formula & space group & case & functional & remark & result & experiment \\
\hline
cubic Tl$_{2}$SBr$_{6}$ & Fm$\bar{3}$m & - & r2SCAN+rVV10 & - & net magnetic moment μ 0.00 μ_B/atom & - \\
orthorhombic Be$_{4}$MoO$_{3}$N$_{2}$ & Pmn2$_{1}$ & - & r²SCAN & - & theoretical density 4.39 g/cc; E$_{coh}$ per atom 5.96 eV/atom & - \\
spinel Ni$_{2}$CoS$_{4}$ & - & - & GGA-PBE & - & theoretical density 4.89 g/cc; formation energy with respect to competing phases 51 meV per atom; E$_{coh}$ per atom 4.22 eV/atom; N(E$_{F}$) 0.49 per eV per atom & - \\
cubic PtAl$_{2}$ & Fm$\bar{3}$m & on the lattice of PtSn2 & rSCAN & - & D(E) averaged from about 0.2 eV below to about 0.2 eV above E$_{F}$ 0.445 states/eV per atom; average v$_{F}$ 9.630 10⁵ m/s & - \\
CsRbH2 & P4/mmm & - & LDA & - & directionally averaged hole effective mass (harmonic mean) 0.553 mₑ; Voigt–Reuss–Hill shear modulus 8.74 GPa; modulus of elasticity (Hill average) 21.49 GPa; highest zone-center phonon frequency of the computed cell 613.3 cm⁻¹; enthalpy of mixing ΔH$_{mix}$ from the Fm$\bar{3}$m end members CsH and RbH 13.72 meV per atom; Poisson's ratio (Voigt–Reuss–Hill average) 0.230 & - \\
orthorhombic Sn$_{2}$SbTe$_{2}$ & Immm & - & r²SCAN & - & theoretical density 6.41 g/cc; E$_{coh}$ per atom 2.88 eV/atom; N(E$_{F}$) 0.086 per eV per atom & - \\
Sb2Te3 & R-3m & sheet, 2 layers & SevenNet-0+D3(BJ) (machine-learned potential) & - & cleavage energy 0.43 J/m2 & - \\
rhombohedral ordered NaTa$_{0.5}$Nb$_{0.5}$O$_{3}$ & R3 & - & GGA-PBE & doubtful & directionally averaged hole effective mass (harmonic mean) 3.394 mₑ & - \\
Cs2PbPdCl6 & Fm-3m & - & r2SCANh & - & atomic volume 30.4 Å^3/atom & - \\
tetragonal KNbO$_{3}$ & P4mm & -2.4% biaxial strain in the (001) plane & GGA-PBE & - & ε(0) 55.0 & unstrained KNbO3 (Amm2): static permittivity = 700 (293 K, approximate value) \\
rhombohedral IrBO$_{3}$ & R$\bar{3}$c & - & r²SCAN & - & net magnetic moment μ 0.00 μ_B/atom & - \\
hexagonal Li$_{2}$YCu$_{2}$Si$_{2}$ & P6$_{3}$/mmc & - & r²SCAN & - & formation energy -0.46 eV/atom & - \\
tetragonal YCrO$_{4}$ & I4$_{1}$/amd & - & r2SCAN+U+rVV10 & - & formation energy -2.77 eV/atom & - \\
tetragonal Ti$_{2}$FeRh$_{5}$B$_{2}$ & P4/mbm & compare: mixture & GGA-PBEsol & - & volume calculated with the PBEsol functional 12.29 Å^3/atom; PBEsol formation enthalpy ΔH$_{f}$ at 0 K -0.589 eV/atom; maximum local magnetic moment (PBEsol) 3.05 Bohr magnetons & - \\
monoclinic Li$_{2}$ZnAl$_{2}$O$_{5}$ & C2/m & - & r²SCAN & - & theoretical density 4.22 g/cc; formation energy with respect to competing phases 44 meV per atom; E$_{coh}$ per atom 5.26 eV/atom & - \\
wurtzite CdSe(10$\bar{1}$0) & - & 14.9 Å film & LDA & - & surface ionization potential 5.87 eV & CdSe (P63mc): surface ionisation energy = 6.62 eV (photoemission) \\